According to LAK, rock-salt yttrium monosulphide has a G_iso of 45.2 GPa, an aggregate Young's modulus of 117 GPa, a Poisson's ratio of a randomly oriented polycrystal of 0.295, a C11 of 228 GPa, a C12 of 29.2 GPa and a C13 of 29.2 GPa. Experiment gives it a shear modulus of 48.9 GPa (from the elastic constants, on a single crystal), a Young's modulus of 125.5 GPa (single crystal, isotropic average of ultrasonic single-crystal elastic constants), a Poisson's ratio of 0.284 (NaCl type, polycrystal), a C11 of 250 GPa and a C12 of 20 GPa. According to HSE06 hybrid DFT, Ga_Pt (next to 8 Cu and 4 Mo) in Cu3 Mo3 Pt2 (P4̄m2) (1 of 8 replaced) has a ΔE_sub of 0.72 eV. At the r2SCAN meta-GGA level, Fe6 Ge1 Ti1 (P4/mmm) shows a DOS(E_F) of 0.58 per eV per atom. According to r2SCAN meta-GGA, a (332)-oriented Ag1 Mg4 Zn1 surface (I422) has an E_surf of 0.87 J m⁻².